{"formula": "C4H10F4GeS2", "sg": "P21/c", "case": "at 1.5 GPa", "xc": "r2SCAN+rVV10", "computed band gap [eV]": 5.04}
{"formula": "Pd3 Si1", "sg": "Pnma", "xc": "DFT (r2SCAN)", "remark": "metallic, and in good metals electrons carry most of the heat", "electronic heat conductivity λ_e at room temperature by the Wiedemann–Franz–Lorenz law [W/mK]": 30, "ratio of bulk to shear moduli (K/G)": 3.65, "longitudinal sound velocity v_L [km s⁻¹]": 4.91, "transverse speed of sound [km s⁻¹]": 2.20, "average sound velocity [km s⁻¹]": 2.48, "θ_D [K]": 303, "κ_min [W/mK]": 0.87}
{"formula": "NaLiMn2Br6", "sg": "R3", "xc": "r2SCAN+U+rVV10", "EFG tensor eigenvalue V_zz for Na [×10²¹ V/m²]": 0.21, "EFG asymmetry parameter η at the Na site": 0.00, "Na quadrupolar coupling magnitude [MHz]": 0.528, "Na NQR frequency ν_NQR (highest line) [MHz]": 0.264, "EFG tensor eigenvalue V_zz for Li [×10²¹ V/m²]": 0.01, "EFG asymmetry parameter η at the Li site": 0.00}
{"formula": "ordered Cd0.6Zn0.4S0.8Se0.2", "sg": "R3m", "case": "-1.5% uniaxial strain along [11-20], other dimensions held", "xc": "MACE-MPA-0 (machine-learned potential)", "remark": "without LO-TO splitting", "highest phonon wavenumber at q = 0 (without LO–TO splitting) [cm⁻¹]": 312}
{"formula": "Cu1 In3 La1", "sg": "Fmm2", "xc": "HISS+SOC", "volume [Å3/atom]": 23.8}
{"formula": "Au1 Ga1 Ir1 La2", "sg": "P21/m", "xc": "DFT (r2SCAN)", "EFG tensor eigenvalue V_zz for Ga [×10²¹ V/m²]": -9.13, "EFG asymmetry parameter η at the Ga site": 0.34, "Ga quadrupolar coupling magnitude [MHz]": 37.7, "Ga NQR frequency ν_NQR (highest line) [MHz]": 19.2}
{"formula": "S5 Se5 Sn4 Ta1", "sg": "Cm", "xc": "r2SCAN+D3(BJ)", "volume [Å3/atom]": 24.4}
{"formula": "hexagonal Al4SiC4", "xc": "DFT (r2SCAN)", "hull distance [meV atom⁻¹]": 51, "energy of cohesion [eV/atom]": 5.69, "theoretical density [g cm⁻³]": 3.03, "experiment": "density = 3.03 g/cm³ (hexagonal)"}
{"formula": "Ag1 Ni1 Y2", "sg": "P21/m", "xc": "DFT (r2SCAN)", "enthalpy of formation [eV/atom]": -0.30}
{"formula": "beta-SnSe", "case": "(111) surface plane, SnSe termination above SnSe, from the bulk band edges", "xc": "r2SCAN+rVV10", "CBM depth below vacuum [eV]": 4.29, "experiment": "SnSe (orthorhombic (GeS-type, Pnma)): surface electron affinity = 4.03 eV ((100) face, photoemission plus optical absorption)"}
{"formula": "Br5 Li1 Pa1", "sg": "C2/c", "xc": "r2SCAN+rVV10", "shortest Li–Br bond length [Å]": 2.52, "shortest Pa–Br bond length [Å]": 2.76}
{"formula": "K1 La1 Te2", "sg": "R-3m", "case": "substitutional zirconium impurity at the lanthanum site", "xc": "hybrid DFT (HSE06)", "remark": "further charges may be stable", "E(+/0) - E_VBM [eV]": 1.70, "donor ionization energy (+/0) [eV]": 0.50}
{"formula": "Ir1 Ti1 V2", "sg": "P42/mmc", "case": "neutral vanadium on the iridium site, 32-atom cell", "xc": "DFT-PBEsol", "mean density of states in a window of roughly ±0.4 eV centred on E_F [states/eV per atom]": 0.908}
{"formula": "Au1 N3 Zr4", "sg": "P63/mmc", "xc": "DFT (r2SCAN)", "computed band gap [eV]": 0.00}
{"formula": "cubic Y2O3", "sg": "Ia-3", "case": "interstitial Pt", "xc": "hybrid DFT (HSE06)", "remark": "further charges may be stable", "zero-phonon line energy E_ZPL for capture of an electron by the defect with charge +3 [eV]": 4.19, "reorganization energy for electron capture by the q = +3 defect [eV]": 1.47, "average phonon energy for electron capture in charge state +3 [meV]": 58, "classical barrier for electron capture by multiphonon emission at a center of charge +3 [eV]": 1.26, "vertical emission energy for radiative electron capture by the +3 state [eV]": 2.72, "luminescence band width at room temperature for capture of an electron by the defect with charge +3 [eV]": 0.76}
{"formula": "Ag1 Ca8 Cu3", "sg": "P422", "xc": "DFT (r2SCAN)", "remark": "without LO-TO splitting", "highest phonon wavenumber at q = 0 (without LO–TO splitting) [cm⁻¹]": 193}
{"formula": "ordered Sc0.5Al0.5N", "sg": "P4mm", "xc": "PBE0", "computed largest gap near E_F [eV]": 2.078, "computed ε(lowest unoccupied) − ε(highest occupied) [eV]": 2.078}
{"formula": "H6 Li2 O6 Pt1", "sg": "P-3", "case": "-2.25% biaxial strain in the (0001) plane", "xc": "G0W0+BSE", "index of refraction n at a wavelength of 589 nm accounting for electron-hole attraction": 1.829}
{"formula": "Hf1 La1 Sn1", "sg": "P4/nmm", "xc": "DFT (r2SCAN)", "computed band gap [eV]": 0.00}
{"formula": "ordered Cs0.2Rb0.8I", "sg": "R-3m", "xc": "r2SCAN+rVV10 shifted to the HSE06 gap", "refractive index for 589 nm light polarised normal to the c axis": 1.73, "RI at 589 nm (along c)": 1.74}
{"formula": "Lu2 O7 V2", "sg": "P1", "xc": "r2SCAN+U", "computed band gap [eV]": 0.67}
{"formula": "Br2 Cl4 Os1 Rb2", "sg": "Fmmm", "xc": "r2SCAN+rVV10", "largest sphere-integrated spin magnetic moment [μB]": 1.18}
{"formula": "NiPtCu8", "sg": "P2/m", "xc": "DFT (r2SCAN)", "remark": "without LO-TO splitting", "highest phonon wavenumber at q = 0 (without LO–TO splitting) [cm⁻¹]": 272}
{"formula": "RbAu(SO4)2", "sg": "P-1", "xc": "hybrid DFT (HSE06)", "computed band gap [eV]": 3.45}
{"formula": "Cr1 Mn1 Nb2", "sg": "P4/mmm", "case": "neutral niobium vacancy, 32-atom cell, from the pure elements", "xc": "MACE-MPA-0 (machine-learned potential)", "formation energy E_f [eV]": 3.48}
{"formula": "C7H5NO4", "sg": "P-1", "xc": "r2SCAN+rVV10", "hull distance [meV atom⁻¹]": 396, "energy of cohesion [eV/atom]": 5.11, "theoretical density [g cm⁻³]": 1.72}
{"formula": "Ag1 F6 Ni2", "sg": "P42/mnm", "xc": "hybrid DFT (HSE06)", "computed band gap [eV]": 2.00}
{"formula": "MgPtAuZn", "sg": "I-4m2", "xc": "DFT (r2SCAN)", "unscreened free-carrier plasma energy ħω_p [eV]": 7.46, "smallest principal value of unscreened ħω_p [eV]": 6.75, "quasi-static Q_LSPR (−ε_1/ε_2) at 633 nm": 0.92, "total solar absorptance of an opaque surface [%]": 28, "visible light transmittance of a 10 nm film [%]": 35, "hyperbolic window width [eV]": 0.00}
{"formula": "As2 Au1 Pd1 Sr2", "sg": "P-6m2", "xc": "PBEsol + SOC", "electron-phonon coupling strength": 0.23, "relative contribution of the three lowest phonon branches to λ [%]": 16, "T_c [K]": 0.00, "anisotropic superconducting transition temperature [K]": 0.00, "electronic heat capacity coefficient renormalised by electron-phonon coupling [mJ/(K² mol of formula units)]": 3.9, "D(E_F) including both spins [per eV per atom]": 0.22}
{"formula": "Bi1 O6 Sb1 W1", "sg": "C2", "case": "valence-band holes", "xc": "r2SCAN + SOC", "peak τ-scaled power factor σS²/τ at room temperature [×10¹⁰ W/(m K² s)]": 9.3, "peak τ-scaled power factor σS²/τ at 600 K [×10¹⁰ W/(m K² s)]": 14, "peak τ-scaled power factor σS²/τ at 900 K [×10¹⁰ W/(m K² s)]": 17}
{"formula": "Fe2 Lu1", "sg": "P63/mmc", "xc": "DFT (r2SCAN)", "real part of the relative permittivity at 633 nm": 1.0, "imaginary part of the dielectric constant at a wavelength of 633 nm": 22}
{"formula": "In1 Ni1 Y1", "sg": "P-62m", "xc": "DFT (r2SCAN)", "temperature coefficient of resistivity at room temperature [% per K]": 0.35, "electrical resistivity at 77 K [μΩ·cm]": 8.6, "8 nm wire resistivity at room temperature along the best of three axes [μΩ·cm]": 31, "300 K current-weighted mean free path of conduction electrons [nm]": 3.8, "Drude relaxation time at room temperature [fs]": 7.3, "electronic heat conductivity λ_e at room temperature by the Wiedemann–Franz–Lorenz law [W/mK]": 16}